Q: What does r²SCAN give for Ta2AuZn in P4mm?
A: The nearest neighbours (Au–Zn) is 2.78 Å and the nearest neighbours (Ta–Ta) is 2.83 Å.

Task: estimate the r2SCAN+U result for Ba2Fe(BO3)2 in P-1.
Answer: energy above hull 0.0 meV/atom and density 5.28 g/cm³

Q: What does r2SCAN+rVV10 give for carbon dioxide in P42/mnm?
A: The shear modulus is 5.6 GPa, the Young's modulus is 14.2 GPa, the Poisson ratio is 0.28, the density is 1.81 g/cm³, the hydrostatic bulk modulus is 10.6 GPa and the universal anisotropy index is 3.5.
As measured, CO2 (Pa-3) has a Poisson's ratio of 0.26 (80 K) and a bulk modulus of 8 GPa (from measured speeds of sound). As measured, CO2 (dry ice, Pa-3) has a density of 1.56 g/cm³. As measured, CO2 (solid, Pa-3) has a Young's modulus of 13.12 GPa (80 K).

Q: What does PBEsol give for Li2InGaS4 in I-4?
A: The mean electron mass is 0.31 m_e.

Q: What does PBEsol give for HfZrMoGa in P4mm?
A: The resistivity times mean free path, ρλ (mean over directions) is 13.14 10⁻¹⁶ Ω m², the resistivity times mean free path, ρλ (in the basal plane) is 11.18 10⁻¹⁶ Ω m², the resistivity times mean free path, ρλ (along c) is 20.21 10⁻¹⁶ Ω m², the Poisson's ratio (Hill average) is 0.325, the longitudinal speed of sound in a polycrystal is 4.644 km/s and the transverse speed of sound in a polycrystal is 2.366 km/s.

Task: estimate the r2SCAN+U+rVV10 shifted to the HSE06 gap result for RbCrH2F6 in C2/c.
Answer: refractive index at long wavelengths 1.44, electronic permittivity 2.06, refractive index at 589 nm 1.44, birefringence at long wavelengths 0.052, birefringence at 589 nm 0.053 and Abbe number 78

Task: estimate the vdW-DF3-opt2 result for Ge3S2Te4 in P3m1 (1 GPa).
Answer: volume 24.1 Å³/atom

Q: What does r²SCAN give for MgRh2In in Fm-3m (remark: without LO-TO splitting)?
A: The top optical phonon is 283 cm-1.

Task: estimate the r2SCAN+rVV10 shifted to the HSE06 gap result for lanthanum(III) selenide in P21/m.
Answer: refractive index at 589 nm (at 4° from c) 2.93, refractive index at 589 nm (nearly perpendicular to the bc plane) 2.95 and refractive index at 589 nm (along b) 2.98

Task: estimate the PBEsol result for K2S3 in Cmc21 (+2.4% uniaxial strain along [100], other dimensions held).
Answer: energy relative to the unstrained cell 1.605 meV/atom and uniaxial stress, positive in tension 0.890 GPa

Q: What does r²SCAN give for Ca4SiP4 in P-43n?
A: The bulk over shear modulus is 1.58, the longitudinal sound speed is 6.74 km/s, the transverse sound speed is 3.95 km/s, the mean sound speed is 4.38 km/s, the Debye temperature is 457 K and the minimum lattice thermal conductivity is 1.0 W/(m K).

Q: What does r2SCAN+rVV10 give for P2N6H10S in P21/c?
A: The energy of formation is -0.45 eV/atom.

Task: estimate the r2SCAN+rVV10 result for a Pm-3m ScRh3(100)/Fm-3m BaO(100) stack, lattice match 2.
Answer: shortest distance across 1.98 Å and interface dipole 2.63 eV

Q: What does derived from HSE06, and from the Bethe-Salpeter equation (on r2SCAN's bands, from G0W0's gap), with any spin-orbit correction give for Sr2GeO4 in P21/c?
A: The photon energy of the first bright exciton, with its try's spin-orbit shift is 5.95 eV.

Q: What does r²SCAN give for Eu4Re6O19 in I23?
A: The mean Bader charge (Eu) is 1.95 e, the mean Bader charge (Re) is 2.38 e and the mean Bader charge (O) is -1.16 e.

Task: estimate the r²SCAN result for Cu3TaTe4 in P-43m.
Answer: Frohlich binding (hole) 1 meV and Frohlich binding (electron) 2 meV

Task: estimate the r2SCAN with HSE06 band edges result for Al on Mg's site in Mg5SeS4 in I4/mmm (site 4e at 0 0 0.2, in the growth that favours it most) (remark: further charges may be stable).
Answer: formation energy with Fermi level at valence band top (charge +1) -1.72 eV and formation energy with Fermi level at valence band top (charge -1) 5.01 eV

Task: estimate the HSE06 result for MgCdGe2P4 in I-4.
Answer: energy of formation -0.28 eV/atom

Task: estimate the revPBE result for A15 vanadium-gallium in Pm-3n.
Answer: volume 13.9 Å³/atom

Q: What does optPBE-vdW give for the Pb_Ge defect in BeCdGeO4 in I-4 (on 1 of 5 sublattice sites) (remark: doubtful: it includes the strain energy of another functional's geometry)?
A: The substitution energy is 3.60 eV.

Task: estimate the r2SCAN+SOC result for TiNbIr2SiGe in P-6m2 (2 + 2 superlattice).
Answer: volume 14.9 Å³/atom

Q: What does r2SCAN+U give for Ba2CuMoO6 in I4/mmm?
A: The energy above hull is 12 meV/atom and the density is 6.57 g/cm³.

Task: estimate the HSE06 result for LiSrBS3(001) in Pnma (outermost layer 3 S, subsurface SrB, from the bulk band edges).
Answer: surface electron affinity 3.13 eV

Task: estimate the r²SCAN result for YbPdIn2 in Cmcm.
Answer: elastic constant (C44) 33.5 GPa, elastic constant (C55) 56.9 GPa and elastic constant (C66) 23.9 GPa